Q: What does r2SCAN+U give for AgCrO₂F₂ (space group P2₁/m)?
A: The 4d-projected electron count per Ag site in the occupied bands is 9.7, the band center ε_4d − E_VBM of occupied Ag states is -1.57 eV, the 3d-projected electron count per Cr site in the occupied bands is 3.8, the band center ε_3d − E_VBM of occupied Cr states is -3.87 eV, the 2p-projected electron count per O site in the occupied bands is 4.7 and the band center ε_2p − E_VBM of occupied O states is -3.59 eV.

Task: estimate the r2SCAN meta-GGA result for FeGeO₃(OH) (space group Cc).
Answer: highest magnetic moment on any atom 3.77 μ_B, μ0M 0.00 T and energy of the lowest non-ferromagnetic order relative to the ferromagnetic state -134 meV per magnetic atom

Task: estimate the r2SCAN+rVV10 result for In(101) on Zr-ended CaZrO3(010) (orthorhombic perovskite structure) (remark: this method failed a lab check: a work of adhesion's change between two substrates).
Answer: interfacial work of separation 0.69 J/m^2, adhesion energy Wad (capped at twice the metal's surface energy) 0.69 J/m^2 and equilibrium wetting angle θeq 70 degrees

Task: estimate the r2SCAN meta-GGA result for SrNi2Cu4 (space group I4/mmm).
Answer: bulk elastic modulus 113 GPa

Q: What does r2SCAN+U+rVV10 give for RbHgMnBr₅ (space group C2/c)?
A: The effective mass of electrons is 0.62 m_e.

Task: estimate the r2SCAN shifted to the HSE06 gap result for YAgHg₂F₈ (space group I422).
Answer: computed absorption threshold measured from the band-gap energy 0.94 eV, lowest photon energy with direct absorption coefficient α_dir ≥ 10 μm⁻¹ 5.98 eV, α_direct at λ = 589 nm 0.00 per μm and ideal solar cell efficiency η (thickness L = 0.5 μm, direct absorption) 2.7 %

Task: estimate the HISS result for barite-type TlO₄Cl.
Answer: computed energy band gap 6.89 eV

Task: estimate the r2SCAN meta-GGA result for Sc2SiO5 (space group P21/c).
Answer: modulus of rigidity 71 GPa and Young modulus 179 GPa

Q: What does r2SCAN meta-GGA give for the Sc–S complex (Sc_{Hf}–S_{O}) in m-hafnia (remark: a level of S_O–Sc_Hf may be missing)?
A: The ε(1+/3+) − Ev is 0.91 eV and the ε(1−/1+) − Ev is 1.56 eV.

Task: estimate the r2SCAN meta-GGA result for La3Cu3Sb4 (space group I-43d).
Answer: F_vib including zero-point energy at 50 K 21 meV per atom, F_vib including zero-point energy at 100 K 16 meV per atom, F_vib including zero-point energy at 200 K -9 meV per atom, F_vib including zero-point energy at 298 K -46 meV per atom, F_vib including zero-point energy at 600 K -203 meV per atom and F_vib including zero-point energy at 1000 K -471 meV per atom

Task: estimate the r2SCAN meta-GGA result for holmium tetraboride (HoB₄) (space group P4/mbm).
Answer: modulus of rigidity 149 GPa, Young modulus 353 GPa, Poisson's ratio (μ) 0.19, D_calc 6.92 g cm⁻³, bulk modulus −V(∂P/∂V) 187 GPa and elastic anisotropy (universal index) 0.46
Experiment gives it a density of 6.87 g/cm³ (tetragonal, theoretical density) and a bulk modulus of 177.7 GPa (powder, 295 K, diamond-cell XRD to 10 GPa).

Task: estimate the r2SCAN meta-GGA result for Ba₄SrIn₅Sn (space group P6̄m2).
Answer: single-crystal elastic constant C11 52.1 GPa, single-crystal elastic constant C12 19.0 GPa, single-crystal elastic constant C13 17.6 GPa, single-crystal elastic constant C33 65.5 GPa and single-crystal elastic constant C44 14.9 GPa